Calculated properties

Calculations on TbYO2(O2) [Cm] with r²SCAN (remark: 4f levels left out) yield a distance to the convex hull of 1 meV atom⁻¹ and a calculated density of 6.68 g/cc.
Calculations on CdTlAsBr6 [No. 149] with r2SCAN+rVV10 yield an EFG Vzz (Tl) of -3.08 ×10²¹ V/m², an asymmetry parameter η of the Tl EFG tensor of 0.00, an EFG Vzz (Cd) of 0.48 ×10²¹ V/m², an asymmetry parameter η of the Cd EFG tensor of 0.00, an EFG Vzz (As) of 0.194 ×10²¹ V/m² and an asymmetry parameter η of the As EFG tensor of 0.00.
With r2SCAN+rVV10, we obtain for GaPt2Mn [No. 123] (remark: not the ground state) a theoretical band gap of 0.00 eV.
Calculations on the tetragonal LaCuOS(102)/tetragonal AlInP2(100) [zincblende (110)] heterojunction with r2SCAN+rVV10 with HSE06 band edges yield a valence band offset of LaCuOS with respect to AlInP2 of -0.05 eV and a conduction band offset of LaCuOS with respect to AlInP2 of 0.62 eV.
Calculations on Ti3Sr2O8 [No. 65] with HSE06 yield a theoretical minimum direct band gap of 3.34 eV.
With PBEsol+DMFT, we obtain for CoTa2 [No. 140] a largest lasting magnetic moment of any d shell in the paramagnetic regime of 0.091 μB, a maximum instantaneous local moment of a d shell of 1.434 μB and a quasi-particle mass in units of the bare band mass of 1.077.
With r2SCANh, we obtain for bismuth niobate [No. 88] (in the unit cell of BiVO4) a theoretical band gap of 3.90 eV. Measurements on unstrained BiNbO4 (Pnna) find a band gap of 3.08 eV (powder, diffuse reflectance).
With HSE06, we obtain for SiSF8 [No. 146] a theoretical band gap of 7.15 eV.
Calculations on non-crystalline 80.4HfO2-13.8TiO2-5.8Al2O3 (mol%) with r2SCAN+rVV10 (remark: a learned potential made the glass) yield a Cahill-Pohl minimum thermal conductivity at 300 K of 0.98 W/m·K, a Cahill–Pohl κ_min(T → ∞) of 1.1 W/m·K, a longitudinal sound velocity of 5.07 km s⁻¹ and a transverse speed of sound of 2.63 km s⁻¹.
With r²SCAN, we obtain for TiNp3Li3S8 [No. 166] a magnetic moment at the Np site of 3.52 μB and a magnetic moment at the Ti site of 0.41 μB.
With SevenNet-l3i5+D3(BJ) (machine-learned potential), we obtain for CaIn2O4 [Cmcm] a bulk modulus K of 135 GPa.
With r2SCAN+rVV10, we obtain for CuCeBaTe3 [No. 63] a Cu quadrupolar coupling magnitude of 5.36 MHz and a highest ν_NQR(Cu) of 2.69 MHz.
Calculations on a neutral Ge vacancy in Co3Ge2 [R-3m] (site 6c at 0 0 0.33, Ge-rich) with r²SCAN yield an E_f (unrelaxed) of 2.37 eV.
Calculations on a (100)-oriented surface of PtCo2Mo [No. 119] (film 5.5 angstroms in thickness) with r²SCAN yield a magnetization M of 0.94 μB per atom.
With r²SCAN, we obtain for Ga2InPd2La [No. 164] a spectral reflectance R(λ) at 450 nm of 40 %, a spectral reflectance R(λ) at 550 nm of 51 %, a spectral reflectance R(λ) at 633 nm of 55 % and a spectral reflectance R(λ) at 650 nm of 56 %.
Calculations on MgCaS2 [No. 63] with HSE06 yield a theoretical band gap of 4.00 eV.